First-principles data

GdIO4W [#12] | DFT (r2SCAN) | field gradient Vzz (Gd) 7.66 ×10²¹ V/m² | field gradient's asymmetry (Gd) 0.34 | quadrupole coupling size (Gd) 235 MHz | highest NQR line (Gd) 120 MHz | field gradient Vzz (W) 18.8 ×10²¹ V/m² | field gradient's asymmetry (W) 0.35
LiLaHf2N4 (lithium lanthanum hafnium nitride) [#63] | hybrid DFT (HSE06) | calculated band gap 0.90 eV
Ag2HgGeTe3S [Cm] | r²SCAN + spin-orbit coupling (remark: The undoped crystal's own electrons and holes change the coefficient by 10 μV/K or more up to 10¹⁹ per cm³ at 600 K and up to 10²⁰ at 900 K, and the second set's often at heavier doping and lower temperature too. Those values, of which some even have their sign reversed, hang on the gap, and on giving electrons and holes the same relaxation time. r2SCAN usually makes a gap too narrow. HSE06 gives these bands a gap of 0.62 eV) | undoped Seebeck coefficient (300 K) -172 μV/K | undoped Seebeck coefficient (600 K) -157 μV/K | undoped Seebeck coefficient (900 K) -138 μV/K
C19H13ClN2 [#2] | r²SCAN+rVV10 | energy above hull 235 meV/atom | cohesive energy 5.35 eV/atom | density 1.47 g/cm³
MnPt [P4/mmm], Pt 4f core level, reference: platinum, in space group 225 | DFT (r2SCAN) | binding energy from the Fermi level 72.15 eV | binding energy shift 1.08 eV | initial state part of the shift 0.40 eV | screening part of the shift 0.68 eV
monoclinic Ba2CuO7Si2 | DFT (r2SCAN) | electron mass (along a) 8.9 m_e | electron mass (along b) 46 m_e
VMoGaC [P-6m2] | DFT (r2SCAN) | field gradient Vzz (V) 0.57 ×10²¹ V/m² | field gradient's asymmetry (V) 0.00 | quadrupole coupling size (V) 0.717 MHz | highest NQR line (V) 0.154 MHz | field gradient Vzz (Mo) 1.99 ×10²¹ V/m² | field gradient's asymmetry (Mo) 0.00
MgGeF4 [C2] | r²SCAN+rVV10 | energy above hull 92 meV/atom | cohesive energy 4.57 eV/atom | density 3.50 g/cm³
Nb6MnAl2 [P-62m] | DFT (r2SCAN) | states at the Fermi level 0.75 per eV per atom
BrNaO2Se [#11] | DFT (r2SCAN) | energy above hull 53 meV/atom | cohesive energy 3.22 eV/atom | density 3.90 g/cm³
cubic KNbO3 | revPBE | formation energy -2.34 eV/atom [observed: KNbO3 (orthorhombic perovskite, Amm2): formation enthalpy = -1336 kJ/mol (powder, 298 K, oxide melt solution calorimetry with thermochemical cycle)]
Ba2Cu5F14 (barium copper fluoride) [#15] | r²SCAN shifted to the HSE06 gap | onset of direct absorption at 1 per μm 4.60 eV | calculated onset above band gap 0.19 eV | onset of direct absorption at 10 per μm 4.87 eV | direct absorption at 589 nm 0.00 per μm | efficiency of an ideal solar cell 0.5 μm thick by direct absorption 0.0 %
Rb2CuVS4 (rubidium copper vanadium sulfide) [#70], 600 K | r²SCAN+rVV10 | median speed (heat carriers along the best direction) 1.9 km/s | median lifetime (heat carriers along the best direction) 1.3 ps
intermetallic VMnIrGa [#119] | DFT (r2SCAN) | mean spins with what they induce (V) 1.4 μB | mean spins with what they induce (Mn) 3.19 μB
La4Zn3Sb8 (lanthanum zinc antimonide) [#121] | r²SCAN+rVV10 | elastic constant (C11) 127 GPa | elastic constant (C12) 30.5 GPa | elastic constant (C13) 42.8 GPa | elastic constant (C33) 75.4 GPa | elastic constant (C44) 40.6 GPa | elastic constant (C66) 33.2 GPa
CO2 [Pbcn], at 1 GPa | rev-vdW-DF2 | electron effective mass 0.74 m_e
As3CuGeSi [#8], (010)-oriented surface | RPBE (remark: on (010), C next to As, O to Si) | barrier to splitting gaseous CO2 in RPBE 1.002 eV | transition-state energy for splitting CO2 in RPBE 1.00 eV | energy of CO2's fragments side by side in RPBE 0.98 eV
P3221 SiO2(10-10) on P2/c InNbO4(010) | r²SCAN+rVV10 | shortest distance across 1.69 Å
HgIn2S4 [Fd-3m] | HSE06 + spin-orbit coupling | undoped Seebeck coefficient with scattering by density of states (900 K) -684 μV/K
intermetallic Ni2Pt3 [#2] | DFT (r2SCAN) | shear modulus 81.2 GPa | Young's modulus 218 GPa | Poisson ratio 0.34 | density 17 g/cm³ | hydrostatic bulk modulus 226 GPa | universal anisotropy index 0.48
ordered Cs0.25Rb0.75Br0.75I0.25 [#38] | DFT (r2SCAN) | highest zone-centre vibration of the computed cell 94.23 cm⁻¹ | energy of mixing from Rb4Br3I and Cs4Br3I in the Cmmm structure 6.449 meV/atom
intermetallic Hf5Ni2Pt [#72] | DFT (r2SCAN) | unscreened plasma energy of free electrons 2.23 eV | least unscreened plasma energy over polarisations 1.51 eV | lowest plasmon 16.79 eV | plasmonic quality −ε1/ε2 at 633 nm 0.14 | sunlight absorbed by an opaque piece 41 % | daylight through a 10 nm film 25 %
delafossite AgO2Sc, neutral vacancy on the silver sublattice, Ag-rich chemical potentials | DFT (r2SCAN) | unrelaxed formation energy 2.15 eV
O2SSeSr2Zn2 [#156], free holes | r²SCAN + spin-orbit coupling | Seebeck coefficient at 300 K (doping 1e+18 per cm³) 462 μV/K | Seebeck coefficient at 300 K (doping 1e+19 per cm³) 265 μV/K | Seebeck coefficient at 300 K (doping 1e+20 per cm³) 87 μV/K | Seebeck coefficient at 300 K (doping 1e+21 per cm³) 38 μV/K